wolframite InTaO$_{4}$ (space group P2/c, no. 13) by PBEsol -> mass density 8.222 g/cm^3, average nearest-neighbor distance ⟨d$_{NN}$⟩ 1.967 Å, a-axis lattice constant 4.840 Å, lattice parameter b 5.809 Å, cell parameter along the c axis 5.169 Å, β angle of the conventional unit cell 91.27 deg; vs measured: a = 4.826, b = 5.775, c = 5.155 Å (wolframite, powder XRD, on the paper's own axes)
ThTe$_{3}$ (space group Cmcm, no. 63) by rev-vdW-DF2 -> mass density 7.97 g/cm^3, DOS at E$_{F}$ 0.049 per eV per atom; vs measured: ThTe3 (monoclinic, P21/m): density = 7.4 g/cm³ (pycnometric)
RbNb$_{4}$O$_{5}$F (space group P4/mmm, no. 123) by r2SCAN -> mass density 6.26 g/cm^3, signed distance to the hull of all other phases (positive above) -27 meV per atom, atomisation energy per atom 6.32 eV/atom, DOS at E$_{F}$ 0.18 per eV per atom
Mg$_{4}$ZnO$_{4}$(OH)$_{2}$ (space group P$\bar{3}$m1, no. 164) by r²SCAN+rVV10 -> mass density 3.78 g/cm^3, signed distance to the hull of all other phases (positive above) 27 meV per atom, atomisation energy per atom 4.72 eV/atom
MgNi$_{2}$Si (space group Fm$\bar{3}$m, no. 225) by r2SCAN -> mass density 6.00 g/cm^3, signed distance to the hull of all other phases (positive above) 139 meV per atom, atomisation energy per atom 4.29 eV/atom, DOS at E$_{F}$ 0.47 per eV per atom
Na$_{2}$Ir$_{3}$Pt$_{3}$B$_{4}$ (space group P6/mmm, no. 191) by r2SCAN -> mass density 12.95 g/cm^3, atomisation energy per atom 5.81 eV/atom, DOS at E$_{F}$ 0.25 per eV per atom
BaBiO3 (space group Pm-3m) by PBE -> mass density 7.62 g/cm^3, signed distance to the hull of all other phases (positive above) 31 meV per atom, atomisation energy per atom 4.53 eV/atom, DOS at E$_{F}$ 0.18 per eV per atom; vs measured: BaBiO3 (orthorhombic): density = 7.88 g/cm³
ScPt$_{2}$Si (space group Cmcm, no. 63) by r2SCAN -> mass density 12.11 g/cm^3, signed distance to the hull of all other phases (positive above) -4 meV per atom, atomisation energy per atom 6.23 eV/atom, DOS at E$_{F}$ 0.25 per eV per atom
Ca$_{2}$SnO$_{4}$ (space group Pbam, no. 55) by r2SCAN -> mass density 4.79 g/cm^3, signed distance to the hull of all other phases (positive above) -26 meV per atom, atomisation energy per atom 5.42 eV/atom
GdBO3 (space group Pnma) by r2SCAN -> mass density 6.47 g/cm^3, signed distance to the hull of all other phases (positive above) 36 meV per atom, atomisation energy per atom 7.02 eV/atom
NbOsB (space group Pmma, no. 51) by r2SCAN -> mass density 13.23 g/cm^3, atomisation energy per atom 7.48 eV/atom, DOS at E$_{F}$ 0.44 per eV per atom
Al$_{2}$Si$_{3}$O$_{8}$(OH)$_{2}$·H$_{2}$O (space group P1, no. 1), spin-unpolarized by r²SCAN+D4 -> mass density 2.65 g/cm^3
LiScPtSn (space group F$\bar{4}$3m, no. 216) by r²SCAN+rVV10 -> mass density 9.01 g/cm^3, signed distance to the hull of all other phases (positive above) -92 meV per atom, atomisation energy per atom 4.86 eV/atom
Li$_{2}$ZnO$_{2}$ (space group R$\bar{3}$m, no. 166) by r2SCAN -> mass density 3.27 g/cm^3, signed distance to the hull of all other phases (positive above) 155 meV per atom, atomisation energy per atom 3.77 eV/atom
Ti$_{3}$WC (space group Pm$\bar{3}$m, no. 221) by r2SCAN -> mass density 7.80 g/cm^3, signed distance to the hull of all other phases (positive above) 223 meV per atom, atomisation energy per atom 6.18 eV/atom, DOS at E$_{F}$ 0.49 per eV per atom
PdCl2 (space group C2/m), no spin by r²SCAN+rVV10 -> mass density 4.29 g/cm^3, atomisation energy per atom 3.01 eV/atom; vs measured: PdCl2 (phase not stated): density = 4 g/cm³ (291 K), cohesive energy = 2.83 eV per atom (heats of formation)